Calculated properties

Within DFT (PBEsol), orthorhombic CdKScTe3 in Cmcm is found to have a mean atomic volume of 31 Å3/atom.
Within r2SCAN meta-GGA, the (100) surface plane of orthorhombic BaNNi in Pbcm is found to have a vacuum work function of 2.5 eV.
Within r2SCAN meta-GGA, Cs2SiF6 in Fm-3m is found to have a total (electronic + ionic) dielectric constant of 5.
trigonal CuMg5Sn3 in P3m1 was studied in r2SCAN meta-GGA, where its spectral width of the transparent region above the lowest plasmon frequency equals 0.00 eV, its hyperbolic window width ΔE equals 0.00 eV, its CIE 1976 a,b chroma equals 17, its L* equals 75, its CIELAB red–green component equals 1 and its b* color value (+ yellow, − blue) equals -17.
Within r2SCAN meta-GGA, hexagonal B2NaPt3 in P6/mmm is found to have a crystallographic density Dx of 12.42 g/cm3, a cohesive energy of the solid of 5.42 eV atom⁻¹ and a density of states at the Fermi level of 0.232 per eV per atom.
trigonal Na2PbSe2 in P-3m1 was studied in r2SCAN+rVV10, with polar phonons by Feynman's polaron, where its phonon-renormalised electron mass (Fröhlich polaron) equals 0.418 mₑ and its phonon-renormalized hole mass (Fröhlich polaron) equals 1.666 mₑ.
Within r2SCAN meta-GGA, monoclinic Cs5F9Sr2 in C2/m is found to have a crystallographic density Dx of 4.30 g/cm3 and a cohesive energy of the solid of 4.28 eV atom⁻¹.
hexagonal Al3Ba4BiKZn2 in P-6m2 was studied in BEEF-vdW, where its crystallographic density Dx equals 4.68 g/cm3 and its density of states at the Fermi level equals 0.23 per eV per atom.
ScGa2Al3N6 in Cm was studied in DFT (PBE), where its computed Eg^dir equals 3.114 eV.
tetragonal MoNbO6Rb in P41 was studied in r2SCAN meta-GGA, where its αV/3 at 300 K (r2SCAN, full QHA) equals 5.4 ppm/°C, its r²SCAN fraction of the positive part of CTE(300 K) compensated by modes with γi < 0 equals 29 %, its r²SCAN coefficient of thermal expansion along the direction of lowest expansion at 300 K equals -8.4 ppm/°C, its highest linear thermal expansivity over all directions at 300 K from r2SCAN equals 11.4 ppm/°C and its thermal expansion coefficient along the axis of lowest expansion at 300 K calculated with r2SCAN equals -8.4 ppm/°C.
Within r2SCAN+U, Ba4MnNbO8 in Cmmm is found to have a magnetization M of 0.0 μB/atom.
LiGa in Fd-3m was studied in DFT (PBEsol), where its lowest Γ-point phonon frequency excluding acoustic modes (imaginary reported as negative) equals 172.9 cm-1.
Within DFT-LDA, NaCo(CO3)2 in R-3 (compare: mixture) is found to have a volume in the local-density approximation of 9.12 Å3/atom and a LDA formation energy of -1.674 eV atom⁻¹.
Within PBEsol, fully quasi-harmonic, LaRuGeSi in Cmcm is found to have a PBEsol orientation-averaged coefficient of linear thermal expansion α at 300 K in the full quasiharmonic approximation of 9.3 ppm/°C.
Within DFT-LDA, AlB2-type B2Nb (at 4 GPa) is found to have a computed electronic band gap of 0.0 eV. Experiment gives B2Nb (AlB2 type, P6/mmm) at ambient pressure a band gap of 0 eV (a metal, no gap).
Within HSE06 hybrid DFT, Al2SiO5 in P-1 is found to have a computed electronic band gap of 6.8 eV. In the lab, Al2SiO5 (Pnma) shows a band gap of 9.1 eV (single crystal, XPS valence edge plus core-level electron energy loss onset).
T2-MgAl2C2 in P-3m1 (-1% uniaxial strain along [11-20]) was studied in HSE03, where its computed Eg^dir equals 3.743 eV.
Within GFN1-xTB (tight binding), Ti in P6/mmm is found to have a lowest Γ-point phonon frequency excluding acoustic modes (imaginary reported as negative) of -48.71 cm-1.
Within r2SCAN meta-GGA, hexagonal AlCu2Mg in P63/mmc is found to have an enthalpy of formation of -0.2 eV atom⁻¹.
fluorite-type AuIn2 was studied in MS2, where its computed electronic band gap equals 0.0 eV. In the lab, it shows a band gap of 0 eV (a metal, no gap).
Within r2SCAN meta-GGA, BaZnSn2Se6 in P1 is found to have a crystallographic density Dx of 5.10 g/cm3, an energy above the convex hull of competing phases of 34 meV/atom and a cohesive energy of the solid of 3.41 eV atom⁻¹.
Within DFT-LDA, NiSi3P4 in I-42m (-1% biaxial strain in the (001) plane) is found to have a strain energy per atom of 2.007 meV/atom and an average in-plane stress (σxx + σyy)/2 (tensile > 0) of -1.787 GPa.
Within HSE06 hybrid DFT, cubic K2SbTl in Fm-3m is found to have a computed electronic band gap of 1.1 eV.
Within r2SCAN+U, monoclinic FLi2MnO2 in C2/m is found to have a crystallographic density Dx of 3.74 g/cm3.
tetragonal Ba4CoO5 in P4mm was studied in r2SCAN+U, where its crystallographic density Dx equals 6.07 g/cm3 and its energy above the convex hull of competing phases equals 56 meV/atom.
rhombohedral AlGeSe in R-3m was studied in r2SCAN+rVV10, where its crystallographic density Dx equals 4.08 g/cm3, its energy above the convex hull of competing phases equals 12 meV/atom and its cohesive energy of the solid equals 4.08 eV atom⁻¹.
monoclinic AgCl5Ga in C2 was studied in r2SCAN+rVV10, where its minimum principal-axis plasma energy ħω_p,min equals 0.10 eV, its solar absorptance of a flat surface equals 74 %, its plasmonic quality factor −ε1/ε2 at 633 nm equals 0.00, its reflectance (633 nm) equals 26 % and its 633 nm reflectivity contrast between light polarizations equals 49 points.
Within r2SCAN0, RaBa2Cl6 in I4/mmm is found to have a magnetization M of 0.0 μB/atom.
zinc-blende BP in F-43m (at 20 GPa) was studied in PBE+D3, where its hole effective mass (harmonic mean over directions) equals 0.287 mₑ.
Within HSE06@PBE, wurtzite AlN in P63mc (at 20 GPa) is found to have a computed Eg^dir of 6.316 eV. Experiment gives AlN (wurtzite, P63mc) at ambient pressure a band gap of 6.02 eV (298 K).
Within r2SCAN meta-GGA, hexagonal BCaLaO4 in P-6m2 is found to have a crystallographic density Dx of 4.13 g/cm3 and a cohesive energy of the solid of 6.49 eV atom⁻¹.
Within r2SCAN+rVV10, orthorhombic CuHfS5Ta in Cmc21 is found to have a mean atomic volume of 21 Å3/atom.